We ran HSE on CaIrO3-type sodium zinc fluoride and found that its calculated smallest valence-to-conduction band separation at the same k-point is 6.98 eV.

We ran HSE on AgSnSbSe3 [#156] and found that its calculated smallest valence-to-conduction band separation at the same k-point is 0.29 eV.

We ran HSE on Cu2Al4Te7 [#5] and found that its calculated smallest valence-to-conduction band separation at the same k-point is 2.27 eV.

We ran HSE on ScInSe2 [R-3m] and found that its calculated smallest valence-to-conduction band separation at the same k-point is 1.45 eV.

When ZnIn2SnTe4 [#156] is calculated with HSE, the calculated smallest valence-to-conduction band separation at the same k-point is 0.53 eV.

When Ag5SbSe4Br2 [#38] is calculated with HSE, the calculated smallest valence-to-conduction band separation at the same k-point is 1.17 eV.

We ran r²SCAN+U on RbFeMoF6 [#119] and found that its calculated smallest valence-to-conduction band separation at the same k-point is 3.47 eV.

When Sr2SiP4 [I-42d] is calculated with HSE, the calculated smallest valence-to-conduction band separation at the same k-point is 1.57 eV.

When SmSF [#129] is calculated with GGA-PBE (remark: 4f levels left out), the calculated smallest valence-to-conduction band separation at the same k-point is 1.24 eV. In the lab, it shows a band gap of 2.53 eV (optical absorption edge).

When ordered Mg1.5Zn1.5N2 [#199] is calculated with HSE, the calculated smallest valence-to-conduction band separation at the same k-point is 1.86 eV and the ρ_calc is 4.58 g/cm3.

We ran r²SCANh on La2ZnN2I2 [#119] and found that its calculated smallest valence-to-conduction band separation at the same k-point is 2.06 eV, its ρ_calc is 5.93 g/cm3 and its energy above the convex hull of competing phases is 50 meV per atom.

When Cu4SI2 [#4] is calculated with HSE, the calculated smallest valence-to-conduction band separation at the same k-point is 2.15 eV.